compound, symmetry, case, method, remark, formation energy [eV/atom], observed
Co0.733Fe0.267Al, Pm-3m, random solid solution, r2SCAN meta-GGA, -, -0.44, -
scandium iridium silicide Sc3Ir2Si4, C2/m, -, r2SCAN meta-GGA, -, -0.98, -
intermetallic MgHfIrCu, F-43m, -, r2SCAN meta-GGA, -, -0.52, -
magnesium indium fluoride MgInF5, C2/c, -, r2SCAN meta-GGA, -, -3.12, -
intermetallic TaIr, Cmcm, -, HSE06 hybrid DFT, -, -0.77, -
intermetallic Sr3Ag2Au, Cmmm, -, r2SCAN meta-GGA, -, -0.41, -
intermetallic VMnCd, I4mm, -, optB88-vdW, -, 0.11, -
lautite (AsCuS), -, -, r2SCAN meta-GGA, doubtful: it includes the strain energy of another functional's geometry, -0.25, "formation enthalpy -64.11 kJ/mol, or -0.2215 eV/atom (298 K, EMF with Cu+ solid electrolyte)"